DFT results

| compound | space group | case | functional | remark | result | lab value |
|---|---|---|---|---|---|---|
| C₆H₂Cl₂O₄ | #14 | at 1.5 GPa | rVV10 | - | hole mass (harmonic mean over directions) 2.469 m_e | - |
| C₁₆H₁₁BrO | #14 | at 1.5 GPa | r2SCAN-L | - | hole mass (harmonic mean over directions) 3.627 m_e | - |
| C₁₆H₁₁ClO | #1 | - | r2SCAN+D3(BJ) | - | hole mass (harmonic mean over directions) 2.615 m_e | - |
| ScCd2BiO6 | R3 | - | mBEEF | - | hole mass (harmonic mean over directions) 2.708 m_e | - |
| SrGeH₆ | #166 | - | SCAN | - | hole mass (harmonic mean over directions) 0.606 m_e | - |
| Mg4SiGeO8 | P3m1 | - | DFT (PBEsol) | - | hole mass (harmonic mean over directions) 3.558 m_e; shear modulus (Hill average) 65.70 GPa; Young's modulus (Hill average) 166.2 GPa; highest zone-centre vibration of the computed cell 933.2 cm⁻¹; energy of mixing from Mg2SiO4 and Mg2GeO4 in the P-3m1 structure 1.132 meV/atom; Poisson's ratio (Hill average) 0.265 | - |
| ordered Mg₀.₅Zn₀.₅Se | #26 | - | rSCAN | - | hole mass (harmonic mean over directions) 0.453 m_e | - |
| high-pressure clinoenstatite (MgSiO₃) | - | +2% biaxial strain in the (100) plane, other dimensions held | DFT (PBEsol) | doubtful | hole mass (harmonic mean over directions) 2.680 m_e | - |
| In₂PbCl₆ | #146 | - | r2SCAN meta-GGA | - | hole mass (harmonic mean over directions) 2.310 m_e | - |
| ordered In₀.₂₅Al₀.₇₅As₀.₅P₀.₅ | #156 | -0.5% uniaxial strain along [11-20] | OFR2 | - | hole mass (harmonic mean over directions) 0.354 m_e; energy relative to the unstrained cell 0.226 meV/atom; uniaxial stress, positive in tension -0.540 GPa | - |
| Zr₃PbO₈ | #21 | - | DFT (PBEsol) | doubtful | hole mass (harmonic mean over directions) 3.152 m_e | - |
| cubic CsPbBr₃ | #221 | - | r2SCAN meta-GGA | - | hole mass (harmonic mean over directions) 0.178 m_e | CsPbBr3 (Pnma): hole mass = 0.24 m_e (single crystal, angle-resolved photoelectron spectroscopy) |
| Ga₂Al₂BP₅ | #160 | - | mBEEF | - | hole mass (harmonic mean over directions) 0.303 m_e | - |
| Ba₂CaSrTaNbO₉ | #156 | - | DFT (PBEsol) | doubtful | hole mass (harmonic mean over directions) 1.983 m_e | - |
| Lu₂S₂Te | #71 | - | r2SCAN meta-GGA | - | hole mass (harmonic mean over directions) 0.332 m_e | - |
| HgZn4S5 | I-4 | - | DFT (PBEsol) | - | hole mass (harmonic mean over directions) 0.310 m_e; shear modulus (Hill average) 30.03 GPa; Young's modulus (Hill average) 79.46 GPa; elastic constant C11 107.1 GPa; elastic constant C12 53.94 GPa | - |